{"formula": "spinel MgRh2O4", "sg": "Fd-3m", "case": "temperature: 300", "xc": "r2SCAN", "largest eigenvalue of κ_lat (r2SCAN, phonon BTE, T = 300 K) [W m⁻¹ K⁻¹]": 55.90, "directionally averaged lattice thermal conductivity κ_l at 300 K for a monoisotopic composition (Peierls–Boltzmann equation, r2SCAN) [W m⁻¹ K⁻¹]": 56.20, "fractional four-phonon contribution to the inverse lifetime of heat-carrying phonons at 300 K from Boltzmann transport theory at the r2SCAN level [%]": 2.7, "r2SCAN BTE mean free path Λ_50 at 50% thermal conductivity accumulation at 300 K [nm]": 205.5, "lattice thermal conductivity κ_a at 300 K from r2SCAN BTE calculations [W m⁻¹ K⁻¹]": 55.90, "component of the lattice thermal conductivity tensor along b at 300 K (DFT-r2SCAN, BTE) [W m⁻¹ K⁻¹]": 55.90}
{"formula": "NbV3O8", "sg": "Cm, No. 8", "case": "at 300 K", "xc": "r2SCAN+U", "frequency at which the normalised accumulated lattice thermal conductivity reaches 50% [cm⁻¹]": 72, "frequency at which the normalised accumulated lattice thermal conductivity reaches 90% [cm⁻¹]": 229}
{"formula": "La3GaO6", "sg": "Cmc21, No. 36", "case": "carbon at an interstitial site (C_{i})", "xc": "r2SCAN, against HSE06's band edges", "donor level below the CBM [eV]": 2.34, "acceptor level above the VBM [eV]": 3.19, "deepest defect level measured from the nearest band edge [eV]": 2.34}
{"formula": "chalcopyrite ZnGeP2", "sg": "I-42d", "xc": "r2SCANh", "bulk modulus [GPa]": 87, "experiment": "bulk modulus = 79 GPa (energy-dispersive x-ray diffraction in a diamond anvil cell)"}
{"formula": "Zr3Mn2Ni4", "sg": "P-1, No. 2", "xc": "r2SCAN", "mean Bader atomic volume of zirconium [Å^3]": 14.6, "mean Bader atomic volume of manganese [Å^3]": 13.9, "mean Bader atomic volume of nickel [Å^3]": 15.1}
{"formula": "Cu3NiO4", "sg": "Fmmm, No. 69", "xc": "HSE06", "atomic volume [Å^3/atom]": 10.6}
{"formula": "ZnMn2O6", "sg": "P-31m, No. 162", "xc": "r2SCAN+U", "Mn local moment [μB]": 2.56, "O local moment [μB]": -0.30}
{"formula": "3R-gallium(II) selenide", "xc": "GW (G0W0@r2SCAN)", "theoretical smallest direct band-gap energy E_g,dir [eV]": 2.21, "Z factor at the valence band edge": 0.78, "renormalisation factor Z at the conduction-band minimum": 0.80, "bandgap calculated with spin–orbit coupling (SOC) [eV]": 2.19, "theoretical direct band gap with SOC [eV]": 2.19, "experiment": "band gap = 2.0 eV, band gap = 2.1 eV (Photoluminescence)"}
{"formula": "Ra3CaSn2O6", "sg": "P-3m1, No. 164", "xc": "r2SCAN", "atomic volume [Å^3/atom]": 20.2}
{"formula": "Mg2Al4Si5O18", "sg": "P1, No. 1", "xc": "r2SCAN", "hull distance [meV/atom]": 23, "E_coh per atom [eV per atom]": 6.30, "ρ [g/cm³]": 2.50, "experiment": "Mg2Al4Si5O18 (cordierite (beta)): density = 2.6 g/cm³"}
{"formula": "Sn2TaNbO7", "sg": "Cm, No. 8", "case": "+2% uniaxial strain along [001]", "xc": "r2SCAN", "ΔE vs. the undeformed cell [meV/atom]": 1.309, "uniaxial stress σ (positive in tension) [GPa]": 1.461}
{"formula": "Ba6IrP2Br3", "sg": "C2/m, No. 12", "xc": "r2SCAN+rVV10", "atomic volume [Å^3/atom]": 35.7}
{"formula": "TmZrSb", "sg": "I4/mmm, No. 139", "xc": "r2SCAN", "bulk modulus [GPa]": 83}
{"formula": "GeSi5", "sg": "Imm2, No. 44", "xc": "r2SCAN", "atomic volume [Å^3/atom]": 20.5}
{"formula": "FeRhSn4", "sg": "I422", "case": "119Sn Mössbauer spectrum", "xc": "r2SCAN", "Sn isomer shift δ (vs. CaSnO3 or SnO2) [mm/s]": 2.16}
{"formula": "SrHfPt", "sg": "P4/nmm", "xc": "r2SCAN", "optical absorption per unit volume of a small spherical particle in water between 400 and 700 nm [μm²/μm³]": 22, "optical absorption per unit volume of a small spherical particle in water between 700 and 1350 nm [μm²/μm³]": 8.0}
{"formula": "La2Cu2O5", "sg": "P-1, No. 2", "xc": "r2SCAN shifted to the HSE06 gap", "theoretical excess of the optical onset over the energy gap [eV]": 0.12, "direct absorption edge (α = 10 μm⁻¹) [eV]": 2.77, "α_dir(589 nm) [per μm]": 0.00, "limiting efficiency of a 0.5-micrometre-thick solar cell based on the direct absorption spectrum [%]": 8.2}
{"formula": "Sc2Ni2Ge", "sg": "Immm, No. 71", "case": "+2% biaxial strain in the (010) plane", "xc": "r2SCAN", "lowest optical phonon frequency at Γ (imaginary shown as negative) [cm⁻¹]": 119.0}
{"formula": "SbTeSe", "sg": "C2/m, No. 12", "xc": "r2SCAN+D4", "interlayer slip barrier per unit area [meV Å⁻²]": 1.61, "sliding barrier ΔE_slide (larger value if there are two inequivalent gaps) [meV Å⁻²]": 1.61}
{"formula": "Sr2YFe3O8", "sg": "P4/mmm", "xc": "r2SCAN+U", "net spin moment [Bohr magnetons per atom]": 0.00}
{"formula": "MnP4O12", "sg": "P21, No. 4", "xc": "r2SCAN+U", "electron mass parallel to the a-axis [m_0]": 3.5, "m_e*[010] [m_0]": 34}
{"formula": "Sc2InAl2", "sg": "Cmmm, No. 65", "xc": "r2SCAN", "EFG V_zz (Sc) [×10²¹ V/m²]": -2.17, "electric field gradient asymmetry η at the scandium nucleus": 0.13, "magnitude of the Sc quadrupole coupling constant [MHz]": 11.5, "highest Sc NQR frequency [MHz]": 2.47, "EFG V_zz (In) [×10²¹ V/m²]": -11.4, "electric field gradient asymmetry η at the indium nucleus": 0.58}
{"formula": "BaLaSe2", "sg": "P63/mmc, No. 194", "xc": "r2SCAN+rVV10", "enthalpy of formation [eV per atom]": -2.28}
{"formula": "CaAgP (10-10)", "sg": "P-62m, No. 189", "case": "Ag termination above P", "xc": "r2SCAN", "work function [eV]": 3.56}
{"formula": "ScIn2Se4", "sg": "R-3m, No. 166", "xc": "vdW-DF-cx", "enthalpy of formation [eV per atom]": -0.84}
{"formula": "TiNi9As2", "sg": "P4/mmm, No. 123", "xc": "r2SCAN", "CIE L*": 81, "a* value": 3, "CIELAB b*": 3, "CIELAB chroma": 4}
{"formula": "MgAg4Zn3", "sg": "P4/mmm", "xc": "r2SCAN", "worst-axis ρ_0λ [×10⁻¹⁶ Ω m²]": 9.98}
{"formula": "Zr4C2O (201)", "sg": "C2/m, No. 12", "xc": "r2SCAN", "surface energy [J m⁻²]": 1.82}
{"formula": "Ag2CdI4", "sg": "I-42m", "xc": "r2SCAN+rVV10", "bulk-to-shear modulus ratio": 3.49, "longitudinal wave speed c_L [km/s]": 2.15, "speed of sound (transverse waves) [km/s]": 0.98, "mean sound speed [km/s]": 1.10, "Debye temperature (Θ_D) [K]": 99, "minimum lattice contribution to the thermal conductivity [W m⁻¹ K⁻¹]": 0.21}
{"formula": "P-1 HfZrO4(001) [baddeleyite (001)]/Fd-3m Si(110)", "xc": "r2SCAN+rVV10", "interface separation energy [J m⁻²]": 1.97, "shortest film–substrate distance [Å]": 1.65, "interface dipole barrier [eV]": -0.621}
{"formula": "ScFeRuP2", "sg": "I-4m2, No. 119", "xc": "r2SCAN", "remark": "metallic, and in good metals electrons carry most of the heat", "bulk-to-shear modulus ratio": 1.82, "longitudinal wave speed c_L [km/s]": 7.25, "speed of sound (transverse waves) [km/s]": 4.08, "mean sound speed [km/s]": 4.54, "Debye temperature (Θ_D) [K]": 565, "minimum lattice contribution to the thermal conductivity [W m⁻¹ K⁻¹]": 1.5}
{"formula": "SrCa2Au2", "sg": "Cmc21", "xc": "r2SCAN", "Fermi-level DOS projected onto Sr 4d orbitals (per eV per Sr atom)": 0.54, "Fermi-level DOS projected onto Ca 3d orbitals (per eV per Ca atom)": 0.44, "Fermi-level DOS projected onto Au 5d orbitals (per eV per Au atom)": 0.025}